Task: estimate the HSE06 hybrid DFT result for C13H15NO3 (Cc).
Answer: calculated band gap E_g 4.85 eV

Q: What does r2SCAN meta-GGA give for AgAu5In (C2/c)?
A: The calculated band gap E_g is 0.00 eV.

Task: estimate the HSE06 hybrid DFT result for Au2LaLi2 (I4/mmm) ((001) in-plane biaxial strain of +1.6%, no out-of-plane cell relaxation).
Answer: calculated band gap E_g 0.00 eV

Q: What does HSE06 hybrid DFT give for Cu2O4Sc (C2/c)?
A: The calculated band gap E_g is 1.92 eV.

Task: estimate the HISS result for La2Pd3 (Immm).
Answer: calculated band gap E_g 0.00 eV

Task: estimate the r2SCAN meta-GGA result for dolomite-type MgCd(CO3)2 (R-3).
Answer: calculated band gap E_g 4.42 eV

Q: What does r2SCAN meta-GGA give for Nb2PdPt3 (Pmm2)?
A: The calculated band gap E_g is 0.00 eV.

Task: estimate the HSE06 hybrid DFT result for Nb4Si4TaTi (P4/m) ((001) plane strained biaxially by -0.5%).
Answer: calculated band gap E_g 0.00 eV

Task: estimate the DD-r2SCANH result for BrF2Na (P63/mmc) (ε = -1.5% along [0001], all other strain components zero).
Answer: calculated band gap E_g 5.70 eV

Q: What does HSE06 hybrid DFT give for a (100)-oriented film of BiHfMg (~11 Å thick ({110} of the parent tetragonal lattice), outermost Mg replaced by Al)?
A: The calculated band gap E_g is 0.00 eV.

Q: What does CAM-B3LYP give for Cl6InK4Tl (C2/m) ((010) plane strained biaxially by +1%)?
A: The calculated band gap E_g is 7.04 eV.

Q: What does HSE06 hybrid DFT give for Cs4NNaPbS3 (P-1)?
A: The calculated band gap E_g is 1.29 eV.

Q: What does HSE06 hybrid DFT give for Cu4P10Sn (R3m)?
A: The calculated band gap E_g is 1.04 eV.

Task: estimate the HSEsol result for O12Rb2Se4Zn3 (P21/c).
Answer: calculated band gap E_g 5.66 eV

Q: What does HSE06 hybrid DFT give for Ac2CuIrO8 (P-1)?
A: The calculated band gap E_g is 1.04 eV.

Task: estimate the evGW@r2SCAN result for KOTl (C2/m).
Answer: calculated band gap E_g 2.53 eV

Q: What does HSE06 hybrid DFT give for AgCl4Cs2Rb (Cmcm)?
A: The calculated band gap E_g is 4.57 eV.

Q: What does HSE06 hybrid DFT give for HfPbS3 (R3c) ((0001) plane strained biaxially by -2.4%)?
A: The calculated band gap E_g is 1.70 eV.

Q: What does ωB97X give for Mg2Pb2Se3Sn2Te3 (Pm) (1/1 SL) (remark: doubtful)?
A: The calculated band gap E_g is 4.13 eV.

Q: What does HSE06 hybrid DFT give for C16H13BrFN3O2S (P-1)?
A: The calculated band gap E_g is 2.94 eV.

Q: What does HSE06 hybrid DFT give for alpha-molybdenum monoboride(100) surface (t_film = 4.7 Å)?
A: The calculated band gap E_g is 0.00 eV.
Measurements on bulk MoB (α, I41/amd) find a band gap of 0 eV (metallic, no gap).

Q: What does HSE06 hybrid DFT give for LiN4Ta2U (P2/m)?
A: The calculated band gap E_g is 0.00 eV.

Task: estimate the HSE06 hybrid DFT result for F6NiRe (R-3).
Answer: calculated band gap E_g 4.00 eV

Q: What does HSE06 hybrid DFT give for PbTcO3 (Fd-3m)?
A: The calculated band gap E_g is 0.00 eV.

Q: What does HSE06 hybrid DFT give for W2MoSe2S4 (P3m1)?
A: The calculated band gap E_g is 1.00 eV.

Task: estimate the WC result for niobium arsenide (I41md) (+1.12% [001]/[110] shear strain).
Answer: calculated band gap E_g 0.00 eV
In the lab, unstrained NbAs (I41md) shows a band gap of 0 eV (metallic, no gap).

Q: What does r2SCAN meta-GGA give for the (110) surface of ScPdAuZn (F-43m) (9.0 Å film)?
A: The calculated band gap E_g is 0.00 eV.

Q: What does HISS+SOC give for Au6InSb (Pmm2)?
A: The calculated band gap E_g is 0.00 eV.

Task: estimate the r2SCAN meta-GGA result for B2C2W (P-6m2).
Answer: calculated band gap E_g 0.00 eV

Task: estimate the HSE06 hybrid DFT result for InGaAlSb3 (Imm2).
Answer: calculated band gap E_g 0.95 eV

Task: estimate the r2SCAN meta-GGA result for Ba2PdSr3 (Immm).
Answer: calculated band gap E_g 0.00 eV

Q: What does HSE06 hybrid DFT give for FSSb (Pnma)?
A: The calculated band gap E_g is 2.06 eV.